Q: What does PBEsol give for PtPdBa₂Ge₆ (Amm2, #38) (remark: without LO-TO splitting)?
A: The highest Γ-point phonon frequency is 226 1/cm.

Task: estimate the PET-MAD-S 1.6+D3(BJ) (machine-learned potential) result for half-Heusler RhScTe (remark: without LO-TO splitting).
Answer: highest Γ-point phonon frequency 223 1/cm

Task: estimate the r2SCAN result for Mg2Be3STe4 (R3m) (remark: without LO-TO splitting).
Answer: highest Γ-point phonon frequency 589 1/cm

Q: What does PBEsol give for ScLuCS (R3m, #160) (remark: without LO-TO splitting)?
A: The highest Γ-point phonon frequency is 508 1/cm.

Q: What does HSE06 give for SnMnMg (P4/nmm, #129) (remark: without LO-TO splitting)?
A: The highest Γ-point phonon frequency is 222 1/cm.

Task: estimate the PBEsol result for NbHfCSb (P6₃mc, #186) (remark: without LO-TO splitting).
Answer: highest Γ-point phonon frequency 598 1/cm

Q: What does r2SCAN give for TlHP2O7 (P21/c) (remark: without LO-TO splitting)?
A: The highest Γ-point phonon frequency is 3425 1/cm.

Q: What does PET-MAD-S 1.6 (machine-learned potential) give for φ-In₂Ag (I4/mcm, #140) ((001) biaxial strain, ε = -1%) (remark: without LO-TO splitting)?
A: The highest Γ-point phonon frequency is 163 1/cm.

Q: What does r2SCAN give for Li3VO4 (I-42m) (remark: without LO-TO splitting)?
A: The highest Γ-point phonon frequency is 839 1/cm.
Measurements on Li3VO4 (Pmn21) find a highest zone-centre phonon of 884 cm⁻¹ (powder, infrared absorption).

Task: estimate the vdW-DF2 result for PdSrH₄ (Immm, #71) (remark: without LO-TO splitting).
Answer: highest Γ-point phonon frequency 1831 1/cm

Q: What does PBEsol give for In₂KCsO₂ (Cm, #8) (remark: without LO-TO splitting)?
A: The highest Γ-point phonon frequency is 378 1/cm.

Task: estimate the HSE06 result for PtCr₂ (Fd3̄m, #227) (remark: without LO-TO splitting).
Answer: highest Γ-point phonon frequency 297 1/cm

Task: estimate the r2SCAN result for Ca3(BO3)P (P63/mmc) (remark: without LO-TO splitting).
Answer: highest Γ-point phonon frequency 1307 1/cm

Q: What does r²SCAN+rVV10 give for Cs₂SiAs₂ (Ibam, #72) (remark: without LO-TO splitting)?
A: The highest Γ-point phonon frequency is 409 1/cm.

Task: estimate the r2SCAN result for Cu₂La₂O₅ (Pbam, #55) (remark: has imaginary modes; without LO-TO splitting).
Answer: highest Γ-point phonon frequency 591 1/cm

Task: estimate the PET-OMat-S (machine-learned potential) result for NiPtFe (I4mm, #107) ((110) biaxial strain, ε = +1.6%) (remark: without LO-TO splitting).
Answer: highest Γ-point phonon frequency 256 1/cm

Task: estimate the r2SCAN result for GaCo₂V₂Sb (I4̄2d, #122) (remark: without LO-TO splitting).
Answer: highest Γ-point phonon frequency 305 1/cm

Task: estimate the r2SCAN result for Mn₃Sb₂ (R3̄m, #166) (remark: doubtful; without LO-TO splitting).
Answer: highest Γ-point phonon frequency 224 1/cm

Q: What does PBEsol give for AgNa₂Br₃ (Immm, #71) (constrained to the Na₂AgCl₃ lattice) (remark: without LO-TO splitting)?
A: The highest Γ-point phonon frequency is 228 1/cm.

Q: What does HSE06 give for ZnCo₂Ge₂ (P3̄m1, #164) (remark: without LO-TO splitting)?
A: The highest Γ-point phonon frequency is 304 1/cm.

Q: What does optPBE-vdW give for Zn2AsBr (I-42d) (remark: without LO-TO splitting)?
A: The highest Γ-point phonon frequency is 281 1/cm.

Q: What does PET-OMAD-S (machine-learned potential) give for Zn₅Hg₃S₅Se₃ (P3m1, #156) (remark: without LO-TO splitting)?
A: The highest Γ-point phonon frequency is 321 1/cm.

Task: estimate the r²SCAN+rVV10 result for WHfS₂Se₂ (Cm, #8) (remark: without LO-TO splitting).
Answer: highest Γ-point phonon frequency 345 1/cm

Q: What does r²SCAN+rVV10 give for AlIn₇As₈ (F4̄3m, #216) (remark: without LO-TO splitting)?
A: The highest Γ-point phonon frequency is 322 1/cm.

Task: estimate the PET-OMat-S (machine-learned potential) result for HgMgSeTe (Pmm2, #25) (remark: without LO-TO splitting).
Answer: highest Γ-point phonon frequency 258 1/cm

Task: estimate the PBEsol result for Ga₅PAsSb₃ (R3m, #160) ([112̄0] axis strained by +1.5%, remaining dimensions unchanged) (remark: without LO-TO splitting).
Answer: highest Γ-point phonon frequency 334 1/cm

Q: What does PBEsol give for Ga₃AsP₂ (Cmc2₁, #36) (remark: without LO-TO splitting)?
A: The highest Γ-point phonon frequency is 370 1/cm.

Task: estimate the r2SCAN result for Rb2Sc2F4Br3Cl (I4mm) (remark: without LO-TO splitting).
Answer: highest Γ-point phonon frequency 560 1/cm

Task: estimate the PET-OMat-S (machine-learned potential) result for Al₃Cr₈C (P422, #89) (remark: without LO-TO splitting).
Answer: highest Γ-point phonon frequency 619 1/cm

Q: What does PBEsol give for Sn₃Ca₂O₈ (C2/m, #12) (remark: without LO-TO splitting)?
A: The highest Γ-point phonon frequency is 608 1/cm.

Q: What does BEEF-vdW give for RhNaS₂ (R3m, #160) (remark: without LO-TO splitting)?
A: The highest Γ-point phonon frequency is 308 1/cm.

Task: estimate the r2SCAN result for HgPbMg₂Te₄ (P3m1, #156) (remark: without LO-TO splitting).
Answer: highest Γ-point phonon frequency 249 1/cm